ordered Ti₀.₅Hf₀.₅S₀.₅Se₁.₅ in P3m1, #156, under an applied pressure of 1.5 GPa
functional: rVV10
frequency of the lowest Γ-point optical mode (negative values denote imaginary frequencies): 30.80 cm^-1

SbSeI in Pnma, #62
functional: revPBE+D3
calculated energy band gap: 1.32 eV
experiment: band gap = 1.71 eV